| Compound | Space group | Case | Method | Result | experiment |
|---|---|---|---|---|---|
| double perovskite Sr$_{2}$YbRuO$_{6}$ | - | - | r2SCAN meta-GGA | cell volume per atom 13.4 Å³/atom | - |
| manganese germanide (MnGe) | P2$_{1}$3 | at p = 10 GPa | r2SCAN meta-GGA | a-axis lattice constant 4.661 Å; ρ 8.367 g/cm³; avg. NN distance r$_{NN}$ 2.382 Å; smallest first-neighbour distance of germanium 2.382 Å; largest Ge–ligand distance in the first coordination shell 2.885 Å; volume strain ε$_{V}$ -8.436 % | MnGe (cubic B20, P213) at ambient pressure: a = 4.795 Å (300 K, synchrotron powder X-ray diffraction) |